Computed values

| compound | symmetry | system | measured | method | bulk modulus [GPa] |
|---|---|---|---|---|---|
| In1 Sn2 Yb2 | Cmmm | - | - | r2SCAN meta-GGA | 51 |
| Nb2SiAs | P63/mmc | - | - | PET-OMAD-S (machine-learned potential) | 149 |
| Al1 Sb1 | F-43m | at 2 GPa | Al1 Sb1 (F-43m) at ambient pressure: bulk modulus 59.4 GPa (300 K) | PET-OMAD-S (machine-learned potential) | 61 |
| Na1 Rh2 Zn3 | P6/mmm | - | - | r2SCAN meta-GGA | 93 |
| K1 P1 Pt2 | P4/nmm | - | - | r2SCAN meta-GGA | 53 |
| rock-salt YS | Fm-3m | at 0.5 GPa | YS (Fm-3m) at ambient pressure: bulk modulus 93 GPa | DFT (PBEsol) | 106 |
| C1 Si1 Ta1 W1 | P3m1 | - | - | PET-MAD-S 1.6 (machine-learned potential) | 233 |
| F6 Li2 Sn1 | P-31m | - | - | r2SCAN+rVV10 | 71 |
| Ge1 Ni1 Pr1 | I4$_{1}$md | - | - | DFT (PBE) | 92 |
| O1 Sn1 Th1 Zn1 | P4/nmm | - | - | r2SCAN meta-GGA | 98 |
| tetragonal PdO | - | at 5 GPa | - | DFT (PBEsol) | 207 |
| Nb2Si2C3 | I4/mmm | - | - | DFT (PBEsol) | 218 |
| Be1 Hf1 Zn1 | P6$_{3}$/mmc | - | - | r2SCAN+rVV10 | 132 |
| rutile GeO$_{2}$ | P4$_{2}$/mnm | +1.5% biaxial strain in the (001) plane | unstrained GeO2 (rutile, P42/mnm): bulk modulus 258 GPa (K' fixed at 7) | DFT (PBEsol) | 199 |
| As1 Mg1 Na1 | P4/nmm | - | - | DFT (PBEsol) | 35 |
| rock-salt ZnO | Fm-3m | - | bulk modulus 202.5 GPa (powder, 300 K, high-pressure X-ray diffraction) | DFT (PBE) | 168 |